Simulation summary

1. RhAl₅ in Pmma: r²SCAN states at the Fermi level per eV per atom of its element (Rh 4d) 0.16, states at the Fermi level per eV per atom of its element (Al 3p) 0.17
2. Y(CN₂)F in P2₁/m: r²SCAN+SOC valence spin splitting 0.00 meV, valence spin splitting coefficient α 0.00 eV Å, conduction spin splitting 0.00 meV, conduction spin splitting coefficient α 0.00 eV Å
3. amorphous Al52Hf38Si10 oxynitride with 50% N: r²SCAN+rVV10 (remark: a learned potential made the glass) harmonic heat capacity (500 K) 0.479 J/(g K), harmonic heat capacity (600 K) 0.502 J/(g K)
4. CaGeS₂ in Pm: r²SCAN hole mass (harmonic mean over directions) 0.292 m_e
5. LaHfSbO6 in P312, at 300 K: r²SCAN lattice thermal conductivity 6.1 W/(m K), isotopically pure lattice thermal conductivity 6.1 W/(m K), lattice thermal conductivity in 100 nm grains 4.1 W/(m K), lattice thermal diffusivity 2.7 mm²/s, isochoric heat capacity 2.22 MJ/(m³ K), heat capacity weighted anharmonic linewidth percent of frequency 1.4
6. C₈H₈Cl₂N₄Zn in Ccce, negative charge carriers (e⁻): r²SCAN+SOC Seebeck coefficient at 300 K (doping 1e+18 per cm³) -660 μV/K, Seebeck coefficient at 300 K (doping 1e+19 per cm³) -462 μV/K, Seebeck coefficient at 300 K (doping 1e+20 per cm³) -268 μV/K, Seebeck coefficient at 300 K (doping 1e+21 per cm³) -99 μV/K
7. C₆H₁₆I₂N₂Pd in C2/c: HSE06 calculated least direct gap 2.68 eV, calculated band gap with spin-orbit coupling 2.58 eV, calculated least direct gap with spin-orbit coupling 2.58 eV
8. Ca₃Ga₂N₄ in C2/c, O_N, Wyckoff position 8f (0.16, 0.08, 0.57), at the chemical potential limit most favorable to the defect: r²SCAN with HSE06 band edges formation energy with Fermi level in mid gap 1.27 eV
9. Ta₂Se in P4/nmm: r²SCAN+rVV10 (remark: metallic, and in good metals electrons carry most of the heat) electronic thermal conductivity by Wiedemann Franz at 300 K (r2SCAN) 5.2 W/(m K), bulk over shear modulus 1.82, longitudinal sound speed 3.42 km/s, transverse sound speed 1.93 km/s, mean sound speed 2.14 km/s, Debye temperature 240 K, minimum lattice thermal conductivity 0.57 W/(m K) [measured: Debye temperature 271 K (layered tetragonal, tP6, ceramic, calorimetric, heat capacity)]
10. scheelite-type NH₄ReO₄ in I4₁/a: r²SCAN+rVV10 shifted to the HSE06 gap onset of direct absorption at 1 per μm 5.82 eV, calculated onset above band gap 0.09 eV, onset of direct absorption at 10 per μm 5.93 eV, direct absorption at 589 nm 0.00 per μm, efficiency of an ideal solar cell 0.5 μm thick by direct absorption 0.0 %
11. NaScOsH₆ in F4̄3m: PBEsol+D3(BJ) hole mass (harmonic mean over directions) 4.329 m_e, shear modulus (Hill average) 57.17 GPa, Young's modulus (Hill average) 140.6 GPa, elastic constant C11 163.7 GPa, elastic constant C12 48.13 GPa
12. Ca₂AlTiO₅ in Cc: r²SCAN+U electrons per atom (filled shells, Al 3p) 0.7, band centre from the valence band top (filled shells, Al 3p) -6.22 eV, electrons per atom (filled shells, Ti 3d) 2.2, band centre from the valence band top (filled shells, Ti 3d) -3.47 eV, electrons per atom (filled shells, O 2p) 5.2, band centre from the valence band top (filled shells, O 2p) -4.97 eV
13. gamma-InSe: r²SCAN and r²SCAN+rVV10 (remark: signs depend on the cell's orientation) ions' part of the Pockels coefficient (r22) -0.13 pm/V, ions' part of the Pockels coefficient (r33) 0.01 pm/V, ions' part of the Pockels coefficient (r51) 0.18 pm/V, ions' part of the Pockels coefficient (r13) 0.06 pm/V
14. lillianite Pb₃Bi₂S₆: vdW-DF2 lattice constant a 4.241 Å, lattice constant b 14.048 Å, lattice constant c 21.445 Å [measured: a = 4.09, b = 13.58, c = 20.51 Å (diffraction, on the paper's own axes)]
15. L21 NbCo₂Al, (001) in-plane biaxial strain of +0.8%: r²SCAN calculated band gap 0.00 eV
16. SrMg2Pt in Cmcm: r²SCAN vibrational free energy (50 K) 27 meV/atom, vibrational free energy (100 K) 21 meV/atom, vibrational free energy (200 K) -1 meV/atom, vibrational free energy (298 K) -35 meV/atom, vibrational free energy (600 K) -183 meV/atom, vibrational free energy (1000 K) -437 meV/atom